Calculated properties

Within DFT (r2SCAN), AlRhCoMn (space group F-43m) is found to have a unscreened plasma energy of free electrons of 3.84 eV, a lowest plasmon of 16.79 eV, a sunlight absorbed by an opaque piece of 45 %, a daylight through a 10 nm film of 18 % and a mean interband ε2 from 800 to 2500 nm of 22.
Holes in BaTiO3 (space group P21/m) was studied in HSE06+SOC, where its Seebeck coefficient at 900 K (doping 1e+18 per cm³) equals 802 μV/K, its Seebeck coefficient at 900 K (doping 1e+19 per cm³) equals 603 μV/K, its Seebeck coefficient at 900 K (doping 1e+20 per cm³) equals 406 μV/K and its Seebeck coefficient at 900 K (doping 1e+21 per cm³) equals 215 μV/K.
AlCa4Si3 (space group Pmm2) was studied in DFT (r2SCAN), where its elastic constant (C11) equals 116 GPa, its elastic constant (C12) equals 25.7 GPa, its elastic constant (C13) equals 26.8 GPa, its elastic constant (C22) equals 94.3 GPa, its elastic constant (C23) equals 25.5 GPa and its elastic constant (C33) equals 97.1 GPa.
La2US5 (space group Pnma) was studied in DFT (r2SCAN), where its sizes of spin moments (with spin-orbit coupling, U) equals 1.74 μB and its net spin moment (with spin-orbit coupling) equals 1.88 μB per formula unit.
Al5Ga3N4As4 (space group R3m) was studied in PET-MAD-S 1.6 (machine-learned potential), where its formation energy equals -0.5 eV/atom.
copper silver sulfide (space group Ima2) was studied in HSE06+D3(BJ), where its computed smallest direct gap equals 1.236 eV and its median energy of the optical transitions equals 4.688 eV. In the lab, AgCuS (room-temperature orthorhombic (beta), Cmc21) shows a band gap of 0.9 eV (optical diffuse reflectance).
P2Se7 (space group P-1) was studied in r²SCAN+rVV10, where its formation energy equals 0.0 eV/atom.
Sc2MgAu4Zn (space group R-3m) was studied in DFT (r2SCAN), where its mean interband ε2 from 800 to 2500 nm equals 36.
Within r²SCAN+rVV10, SnAu2BaSe3S (space group P1) is found to have a nearest neighbours (Au–S) of 2.33 Å, a nearest neighbours (Sn–S) of 2.43 Å, a nearest neighbours (Au–Se) of 2.44 Å and a nearest neighbours (Ba–S) of 3.33 Å.
Within r²SCAN+rVV10, Rb2MnU2Se6 (space group C2/m) is found to have a mean Bader charge (Rb) of 0.81 e, a mean Bader charge (Mn) of 1.21 e, a mean Bader charge (U) of 1.96 e and a mean Bader charge (Se) of -1.12 e.
pyrochlore Bi2Sn2O7 (space group Fd-3m) was studied in WC, where its computed band gap equals 2.6 eV. Experimentally, Bi2Sn2O7 (phase not stated) has an optical gap of 2.75 eV (Tauc plot, hydrothermal powder, UV-vis diffuse reflectance).
K2NiF4-type ZrBa2O4 was studied in DFT (r2SCAN), where its formation energy equals -3.4 eV/atom.
Within r²SCAN+rVV10 and r²SCAN, RbAs (space group P212121) is found to have a strongest Raman line of 87 cm-1, a strongest Raman line percent of area of 16, a strongest Raman line efficiency of 360 ×10⁻⁹ per cm per sr, a total Raman efficiency of 2300 ×10⁻⁹ per cm per sr and a mean electronic permittivity of 6.43.
Within DFT (r2SCAN), PtPd9V2 (space group P4/mmm) is found to have a bulk modulus of 191 GPa.
Within hybrid DFT (HSE06), CeB2O4Cl (space group P-1) is found to have an electronic permittivity of 3.19, a refractive index of 1.79, a birefringence of 0.050, a reflectance below the gap of 0.080 and an electronic polarisability of 10.8 Å³ per formula unit.
Within DFT (r2SCAN), Os4Sr7O19 (space group C2/m) is found to have a bulk modulus of 114 GPa.